Computed values

LaCuO2 (Pmma, No. 51) by MACE-MPA-0 (machine-learned potential) → min. optical phonon freq. at Γ (imag. as negative) -69.10 cm⁻¹
YAg2Al3 (P6/mmm, No. 191) by GGA-PBEsol → min. optical phonon freq. at Γ (imag. as negative) 85.53 cm⁻¹
beta-PbO2 (P4_2/mnm, No. 136), +1.5% biaxial strain in the (110) plane by LDA → min. optical phonon freq. at Γ (imag. as negative) 51.22 cm⁻¹
BeZn3Te4 (P-43m, No. 215), -3% biaxial strain in the (001) plane by BLYP+D3(BJ)-ATM → min. optical phonon freq. at Γ (imag. as negative) 49.84 cm⁻¹, average electronic part of the relative permittivity 8.398, long-wavelength index of refraction (isotropic average) 2.898, optical anisotropy Δn (ne − no) 0.071
BaSr5SSe3Te2 (Cm, No. 8), -2.4% uniaxial strain along [100], other dimensions held by GGA-PBEsol → min. optical phonon freq. at Γ (imag. as negative) 47.03 cm⁻¹
ordered NaCuS0.5Se0.5 (Amm2, No. 38) by r²SCAN+D3(BJ)-ATM → min. optical phonon freq. at Γ (imag. as negative) 16.88 cm⁻¹, average electronic part of the relative permittivity 5.778, long-wavelength index of refraction (isotropic average) 2.404
ordered CdS0.25Se0.5Te0.25 (P-4m2, No. 115) by r²SCAN → min. optical phonon freq. at Γ (imag. as negative) 32.45 cm⁻¹
HfTi2 (P6/mmm, No. 191), on the lattice of HfZr2 by PET-OMat-S (machine-learned potential) → min. optical phonon freq. at Γ (imag. as negative) 58.40 cm⁻¹
h-BN (P63/mmc), at 8 GPa by r²SCAN+rVV10 → min. optical phonon freq. at Γ (imag. as negative) 92.52 cm⁻¹, average lattice thermal conductivity at 300 K 387.2 W m-1 K-1, basal-plane (⊥ c) lattice thermal conductivity at T = 300 K 561.2 W m-1 K-1, κL,c(300 K) 39.23 W m-1 K-1, directionally averaged lattice thermal conductivity at 300 K without isotope scattering 460.6 W m-1 K-1 [experiment: BN (P63/mmc) at ambient pressure: thermal conductivity 4.8 W/(m K) (along c, 295 K, time-domain thermoreflectance); BN (hexagonal, P63/mmc) at ambient pressure: thermal conductivity 0.2 W/(cm K) (ceramic, 293 K, hot-pressed), thermal conductivity 390 W/(m K) (in the basal plane, 298 K, bulk)]
ZnPd2Cu (Fm-3m, No. 225), +1.6% biaxial strain in the (110) plane, other dimensions held by GGA-PBEsol → min. optical phonon freq. at Γ (imag. as negative) 146.0 cm⁻¹
Sr6AsN (C2/m, No. 12), -2% uniaxial strain along [100] by r²SCAN → min. optical phonon freq. at Γ (imag. as negative) 51.80 cm⁻¹
ordered HfS0.5Se1.5 (Pm, No. 6) by r²SCAN+D3(BJ) → min. optical phonon freq. at Γ (imag. as negative) 58.97 cm⁻¹
MnCoTe (F-43m, No. 216) by PET-OMat-S (machine-learned potential) → min. optical phonon freq. at Γ (imag. as negative) 177.2 cm⁻¹
SrMoF6 (C2/m, No. 12) by GGA-PBEsol → min. optical phonon freq. at Γ (imag. as negative) 17.75 cm⁻¹
LuHfN (P-6m2), on the lattice of ScHfN by r²SCAN → min. optical phonon freq. at Γ (imag. as negative) 58.20 cm⁻¹
gurimite (Ba3V2O8) by r²SCAN → min. optical phonon freq. at Γ (imag. as negative) 40.88 cm⁻¹